formula; symmetry; case; functional; remark; result; observed
Cs₂K₄Fe₂O₅; C2/m; -; r2SCAN+U shifted to the HSE06 gap; -; "index of refraction along b at a wavelength of 589 nm 1.85; index of refraction at 44° to the a-axis for a wavelength of 589 nm 1.88; principal index of refraction at λ = 589 nm with vibration direction 44° from c 1.92"; -
Ba₂HfSe₂S₂; I4/mmm; -; r2SCAN+rVV10; -; "rms atomic displacement of barium per Cartesian direction at 298 K 0.109 angstrom; rms atomic displacement of hafnium per Cartesian direction at 298 K 0.083 angstrom; rms atomic displacement of selenium per Cartesian direction at 298 K 0.112 angstrom; rms atomic displacement of sulfur per Cartesian direction at 298 K 0.108 angstrom"; -
RbVO₂(SO₄)·3H₂O; P2₁; -; DFT (r2SCAN); -; "hull distance 4 meV per atom; cohesive energy (E_coh) 4.23 eV atom⁻¹; theoretical density 2.71 g/cm³"; -
Sr₃In₄Ge₄; Immm; -; DFT (r2SCAN); -; "mean Sr Bader volume 20.9 Å^3; mean In Bader volume 27.1 Å^3; mean Ge Bader volume 31.1 Å^3"; -
AlIn₃Br₁₂; C2; -; rev-vdW-DF2; -; me* 0.38 m₀; -
Sm₃ReO₇; Amm2; -; DFT (r2SCAN); -; "maximum atomic-sphere spin moment excluding 4f moments 0.80 μ_B; avg. spin splitting (VBM − 1 eV to VBM) 0.008 eV; splitting between spin-up and spin-down bands averaged over the bottom 1 eV of empty states 0.004 eV; stabilization energy of the best altermagnetic state over the best competing magnetic state -0.3 meV per magnetic atom"; -
C2H4O; P21/c; -; r2SCAN+rVV10; -; atomic volume 8 A^3/atom; volume = 8.99 Å³/atom (100 K, diffraction)
Pt₅SnSb; P4/mmm; -; DFT (r2SCAN); -; atomic volume 18 A^3/atom; -
PtSiP; P2₁; -; DFT (r2SCAN); -; me* 0.73 m₀; -
TaSi3C2Ge2; P-4m2; -; hybrid DFT (HSE06); -; density of states within about 0.2 eV of the Fermi energy 0.292 states/eV per atom; -
LiSbTeO6; R3; -; DFT (r2SCAN); -; atomic volume 11 A^3/atom; -
FeNb2O6; Pbcn; -; r2SCAN+U; -; energy separation to the next valence band of the same spin 0.10 eV; -
NbN; I4₁md; -; DFT (r2SCAN); -; "maximum longitudinal piezoelectric coefficient e33* 1.67 C/m²; effective d33 along the optimum direction 3.2 pC/N; maximum shear piezoelectric charge constant 3.4 pC/N; magnitude of the hydrostatic piezoelectric coefficient dh 0.6 pC/N; highest longitudinal piezoelectric coefficient g 16.2 mV m/N; largest electromechanical coupling k_t² 2.2 %"; -
Sc₂Si₄O₁₁; P1̄; external pressure of 1.5 GPa; rev-vdW-DF2; doubtful; mh* (harmonic average over directions) 6.025 m₀; -
Sr₂SnSe₃F₂; Pnma; -; DFT (r2SCAN); -; "single-crystal elastic constant C11 89.2 GPa; single-crystal elastic constant C12 35.6 GPa; single-crystal elastic constant C13 19.5 GPa; single-crystal elastic constant C22 79.3 GPa; single-crystal elastic constant C23 33.4 GPa; single-crystal elastic constant C33 75.3 GPa"; -
BiSeI; Pnma; calculated at 600 K; r2SCAN+rVV10; -; "cubic force at classical thermal amplitudes (% of harmonic) 26; percentage of the inverse lifetime of heat-carrying phonons due to four-phonon collisions 22; coherence contribution to lattice thermal conductivity in percent 17"; -